USbSe (P4/nmm) by r2SCAN+rVV10 → volume per atom 25.9 A^3/atom; vs measured: volume 25.20 Å³/atom (diffraction)
RbCaAs (P4/nmm) by HSEsol → total magnetic moment per atom 0.00 Bohr magnetons per atom
TiW (Cmmm), uniaxially strained by +1.5% along [010] by PBEsol → lowest zone-centre optic mode frequency (negative when imaginary) 152.6 cm-1
SrCu2P4 (I4/mmm) by r2SCAN → mass per unit volume 4.36 g/cc, energy above the convex hull of competing phases 85 meV per atom, cohesive energy 3.76 eV atom⁻¹, DOS at EF 0.25 per eV per atom
HfS3 (P21/m) by r2SCAN, with polar phonons by Feynman's polaron → large-polaron mass m_pol (electrons) 0.730 m0
TaN (P-62m), at 3 GPa by PBEsol → ab-plane electron-phonon resistivity at room temperature 10.26 μΩ-cm, phonon-limited resistivity along the c axis at room temperature 10.53 μΩ-cm, λ 0.111, electron mean free path λ (300 K) 34.56 nm; vs measured: TaN (ε, P-62m) at ambient pressure: resistivity 128 μΩ cm
LiMnScSe3 (P6322) by r2SCAN+rVV10 → formation energy -1.49 eV atom⁻¹
TcRhSi2 (P21) by time-dependent LDA → position of the main maximum of −Im(1/ε) in TD-DFT 23.3 eV
LiMnBi (P4/nmm) by r2SCAN → mass per unit volume 6.72 g/cc, energy above the convex hull of competing phases -47 meV per atom, cohesive energy 2.71 eV atom⁻¹
Y2AsO4(N3) (P-1) by r2SCAN+rVV10 → static dielectric constant 10.1
WNb (Pm-3m) by r2SCAN → volume per atom 16.8 A^3/atom
LiP (P21/c) by r2SCAN → B0 42 GPa
PdSnS (P213) by r2SCAN, of the electrons alone, at long wavelengths → birefringence magnitude 0.000, RI 5.246
CsPd2Br6Cl3 (P-6m2) by r2SCAN+rVV10 → mass per unit volume 3.56 g/cc, cohesive energy 2.50 eV atom⁻¹
LiAgAs2Te4 (Cm) by r2SCAN+rVV10 → total magnetic moment per atom 0.00 Bohr magnetons per atom
W2MoGe2Si4 (Fmm2) by vdW-DF-cx → electronic DOS in a window of about ±0.4 eV centered on the Fermi energy 0.163 states/eV per atom